monoclinic RbHgF₄ [C2/c, no. 15] was studied in HSE06 hybrid DFT, where its computed direct gap Eg^dir equals 2.27 eV and its computed energy gap including spin-orbit interaction equals 2.20 eV.
tetragonal FrGa₃ [I4̄m2, no. 119] was studied in HSE06 hybrid DFT, where its computed direct gap Eg^dir equals 0.60 eV, its computed energy gap including spin-orbit interaction equals 0.36 eV and its computed minimum direct band gap with spin-orbit coupling equals 0.60 eV.
rhombohedral FeAl(BO₃)₂ [R3̄, no. 148] was studied in HSE06 hybrid DFT, where its computed direct gap Eg^dir equals 3.82 eV.
Within r2SCAN meta-GGA, orthorhombic CaY₂S₄ [Pnma, no. 62] is found to have a computed direct gap Eg^dir of 2.17 eV.
Cs4Ni3O6 [P-1] was studied in HSE06 hybrid DFT, where its computed direct gap Eg^dir equals 2.15 eV.
Within HSE06 hybrid DFT, tetragonal TlCuCd₂Sb₂S₆ [I4̄2m, no. 121] is found to have a computed direct gap Eg^dir of 2.25 eV and a computed energy gap including spin-orbit interaction of 2.06 eV.
monoclinic CdSn₂S₂Br₂ [C2/m, no. 12] was studied in r2SCAN+rVV10, where its computed direct gap Eg^dir equals 2.14 eV and its computed energy gap including spin-orbit interaction equals 1.96 eV.
RuTeSe [P213] was studied in HSE06 hybrid DFT, where its computed direct gap Eg^dir equals 1.37 eV.
When Sr2YTaO6 (P21/c) is measured, the band gap is 4.7 eV (powder, diffuse reflectance). Sr2YTaO6 [P21/c] was studied in GW (G₀W₀@r2SCAN), where its computed direct gap Eg^dir equals 6.18 eV, its renormalisation factor Z at the valence-band maximum equals 0.77, its quasiparticle weight at the conduction band minimum equals 0.82, its computed energy gap including spin-orbit interaction equals 6.10 eV and its computed minimum direct band gap with spin-orbit coupling equals 6.13 eV.
cubic InSbO₃ [P4̄3m, no. 215] was studied in r2SCAN+rVV10, where its computed direct gap Eg^dir equals 2.06 eV.
orthorhombic TlBaNbO₄ [P2₁2₁2₁, no. 19] was studied in HSE06 hybrid DFT, where its computed direct gap Eg^dir equals 4.88 eV and its computed energy gap including spin-orbit interaction equals 4.50 eV.
NiFe2Cl6 [C2] was studied in r2SCAN+U+rVV10, where its computed direct gap Eg^dir equals 2.63 eV.
orthorhombic La₃BSe₆ [Cmc2₁, no. 36] was studied in r2SCAN+rVV10, where its computed direct gap Eg^dir equals 1.85 eV.
As measured, Sr2Ta2O7 (Cmcm) has a band gap of 4.6 eV and a band gap of 4.6 eV (powder). Within GW (G₀W₀@r2SCAN), Sr2Ta2O7 [Cmcm] is found to have a computed direct gap Eg^dir of 5.09 eV, a renormalisation factor Z at the valence-band maximum of 0.76, a quasiparticle weight at the conduction band minimum of 0.82, a computed energy gap including spin-orbit interaction of 5.03 eV and a computed minimum direct band gap with spin-orbit coupling of 5.05 eV.
Within HSE06 hybrid DFT, trigonal La₆MnSn₂S₁₄ [P3, no. 143] is found to have a computed direct gap Eg^dir of 2.81 eV and a computed energy gap including spin-orbit interaction of 2.70 eV.
trigonal AcCdIO₆ [P312, no. 149] was studied in HSE06 hybrid DFT, where its computed direct gap Eg^dir equals 3.93 eV, its computed energy gap including spin-orbit interaction equals 3.82 eV and its computed minimum direct band gap with spin-orbit coupling equals 3.90 eV.
rhombohedral TmIn(BO₃)₂ [R3̄, no. 148] was studied in HSE06 hybrid DFT (remark: 4f levels left out), where its computed direct gap Eg^dir equals 6.22 eV.
Within HSE06 hybrid DFT, Cs2CuH5 [I4mm] is found to have a computed direct gap Eg^dir of 2.33 eV and a computed energy gap including spin-orbit interaction of 2.32 eV.
orthorhombic LuYO₃ [Pnma, no. 62] was studied in HSE06 hybrid DFT, where its computed direct gap Eg^dir equals 6.11 eV, its computed energy gap including spin-orbit interaction equals 6.08 eV and its computed minimum direct band gap with spin-orbit coupling equals 6.08 eV.
tetragonal Ba₅Sb₃O [I4/mcm, no. 140] was studied in HSE06 hybrid DFT, where its computed direct gap Eg^dir equals 0.57 eV and its computed energy gap including spin-orbit interaction equals 0.51 eV.
triclinic Co₂Mn₄O₁₁ [P1̄, no. 2] was studied in r2SCAN meta-GGA, where its computed direct gap Eg^dir equals 0.69 eV.
Within HSE06 hybrid DFT, monoclinic GaNb₃O₉ [C2/c, no. 15] is found to have a computed direct gap Eg^dir of 5.06 eV and a computed energy gap including spin-orbit interaction of 4.92 eV.
Within HSE06 hybrid DFT, orthorhombic La₄As₂O₃S₆ [Iba2, no. 45] is found to have a computed direct gap Eg^dir of 2.82 eV and a computed energy gap including spin-orbit interaction of 2.72 eV.
monoclinic CaEuAl₃O₇ [P2₁, no. 4] was studied in HSE06 hybrid DFT, where its computed direct gap Eg^dir equals 3.24 eV.
Within HSE06 hybrid DFT, CuCdGe3As5 [P1] is found to have a computed direct gap Eg^dir of 0.30 eV.
Within HSE06 hybrid DFT, rhombohedral LiCa₂AtO₆ [R3̄, no. 148] is found to have a computed direct gap Eg^dir of 3.32 eV, a computed energy gap including spin-orbit interaction of 3.16 eV and a computed minimum direct band gap with spin-orbit coupling of 3.36 eV.
Within LC-ωPBE, rhombohedral cesium germanium chloride [R3m, no. 160] (structure from r2SCAN with the rVV10 vdW correction) is found to have a computed direct gap Eg^dir of 6.98 eV.
orthorhombic SrCo₂O₄ [Pmmn, no. 59] was studied in HSE06 hybrid DFT, where its computed direct gap Eg^dir equals 4.12 eV, its ρ equals 5.62 g/cm³ and its energy relative to competing phases equals -29 meV/atom.
Within HSE06 hybrid DFT, Mg18O17(O2) [P-3m1] is found to have a computed direct gap Eg^dir of 5.46 eV, a ρ of 3.57 g/cm³ and an energy relative to competing phases of 24 meV/atom.
Within PBE0, half-Heusler HfCoSb [F4̄3m, no. 216] is found to have a computed direct gap Eg^dir of 3.18 eV.
Within HSE06 hybrid DFT, triclinic C₁₃H₁₂N₂O₄S₂ [P1̄, no. 2] is found to have a computed direct gap Eg^dir of 2.94 eV and a computed energy gap including spin-orbit interaction of 2.88 eV.
Within r2SCAN+rVV10, C15H17FN2O2 [P-1] is found to have a computed direct gap Eg^dir of 3.32 eV.